According to PET-MAD-S 1.6 (machine-learned potential), B<sub>3</sub>N<sub>2</sub>P (I-4m2) ((110) plane strained biaxially by -1.5%) has an average volume per atom of 7 Å^3/atom. At the r²SCAN level, Sc<sub>5</sub>TiNi<sub>6</sub> (Immm) shows an average volume per atom of 15 Å^3/atom. At the r2SCAN+rVV10 level, BaSn3Te4 (Cmmm) shows an average volume per atom of 35 Å^3/atom. At the r²SCAN level, MgP<sub>8</sub>N<sub>14</sub> (Cmcm) shows an average volume per atom of 11 Å^3/atom. According to SG4, SrAuH<sub>3</sub> (R3m) has an average volume per atom of 13 Å^3/atom. At the r2SCAN+rVV10 level, In<sub>2</sub>TaBr<sub>6</sub> (P-1) shows an average volume per atom of 31 Å^3/atom. According to GGA-PBEsol, Cd2SnSiSb4 (I-4) has an average volume per atom of 32 Å^3/atom. At the r²SCAN level, ScPtSi (Pnma) shows an average volume per atom of 17 Å^3/atom. At the LDA level, ZrRhAu2 (P4/mmm) shows an average volume per atom of 17 Å^3/atom. At the LDA level, NaTa<sub>7</sub>Sn<sub>2</sub>C<sub>6</sub> (R3m) shows an average volume per atom of 13 Å^3/atom. At the LDA level, Hg3S2Te (Imm2) shows an average volume per atom of 28 Å^3/atom. At the r2SCAN+rVV10 level, CsK<sub>2</sub>AcI<sub>6</sub> (R3) shows an average volume per atom of 52 Å^3/atom. At the HSE06 level, ordered Cd<sub>0.4</sub>Zn<sub>0.6</sub>S<sub>0.2</sub>Te<sub>0.8</sub> (R3m) shows an average volume per atom of 30 Å^3/atom. At the MACE-MPA-0 (machine-learned potential) level, Sr<sub>2</sub>AgHgBi<sub>2</sub> (P3m1) ((0001) plane strained biaxially by +1.5%) shows an average volume per atom of 32 Å^3/atom. At the AM05 level, PtB<sub>2</sub>SiO<sub>6</sub> (R-3) shows an average volume per atom of 9 Å^3/atom. At the r²SCAN level, LaThBiTe (P4/nmm) shows an average volume per atom of 31 Å^3/atom. According to GGA-PBEsol, MgBiO<sub>3</sub> (R-3) has an average volume per atom of 14 Å^3/atom. According to r²SCAN, AuIn<sub>2</sub>Bi (R3m) has an average volume per atom of 27 Å^3/atom. According to r²SCAN, W<sub>4</sub>Zn<sub>3</sub> (P2<sub>1</sub>/m) has an average volume per atom of 15 Å^3/atom. At the SevenNet-0 (machine-learned potential) level, Ga<sub>4</sub>Al<sub>2</sub>NSb<sub>5</sub> (P3m1) shows an average volume per atom of 27 Å^3/atom. At the r²SCAN level, Zr<sub>6</sub>PtAl<sub>2</sub> (P-62m) shows an average volume per atom of 21 Å^3/atom. According to GGA-PBEsol, La<sub>4</sub>Zn<sub>2</sub>O (I4/mmm) has an average volume per atom of 26 Å^3/atom. At the vdW-DF level, LaCuAl<sub>4</sub>Ge<sub>2</sub> (R-3m) shows an average volume per atom of 21 Å^3/atom. At the rigid-ion Morse (force field) level, Mg2GeO4 (Imma) shows an average volume per atom of 11 Å^3/atom. Experimentally, Mg2GeO4 (Fd-3m) has a volume of 10.01 Å³/atom (diffraction).